Calculations on ThH2Se in Pmmn with DFT (r2SCAN) yield a r2SCAN band gap without spin-orbit coupling of 1.78 eV.

With DFT (r2SCAN), we obtain for C25H28N2O12S2 in P1 a r2SCAN band gap without spin-orbit coupling of 2.71 eV.

With DFT (r2SCAN), we obtain for Ba3Sc2O5Te in P4/mmm a r2SCAN band gap without spin-orbit coupling of 2.27 eV.

With DFT (r2SCAN), we obtain for CuC3H6S3I in P-1 a r2SCAN band gap without spin-orbit coupling of 1.33 eV.

Calculations on C6H12N2O4 in P21 with DFT (r2SCAN) yield a r2SCAN band gap without spin-orbit coupling of 5.06 eV.

Calculations on SrGeAs2 in I-42d with DFT (r2SCAN) yield a r2SCAN band gap without spin-orbit coupling of 0.45 eV.

Calculations on Li5AlS4 in Pmmn with DFT (r2SCAN) yield a r2SCAN band gap without spin-orbit coupling of 4.19 eV.

Calculations on C10H8N4I4 in P-1 with DFT (r2SCAN) yield a r2SCAN band gap without spin-orbit coupling of 1.22 eV.

Experiment gives SrZn2P2 (P-3m1) a band gap of 1.7 eV (powder, diffuse reflectance). Calculations on SrZn2P2 in P-3m1 with DFT (r2SCAN) yield a r2SCAN band gap without spin-orbit coupling of 1.09 eV.

Calculations on C14H15ClN2O in P-1 with DFT (r2SCAN) yield a r2SCAN band gap without spin-orbit coupling of 2.26 eV.

Calculations on C15H12CrN2O2S2 in P-1 with DFT (r2SCAN) yield a r2SCAN band gap without spin-orbit coupling of 2.15 eV.

With DFT (r2SCAN), we obtain for KBiCdBr6 in P-31c a r2SCAN band gap without spin-orbit coupling of 3.94 eV.